Computed values

1. fluorite cadmium(II) fluoride in Fm-3m, (001) in-plane biaxial strain of +2.25%: hybrid DFT (HSE06) theoretical smallest direct gap 5.654 eV; vs experiment: unstrained CdF2 (Fm-3m): smallest direct gap 8.7 eV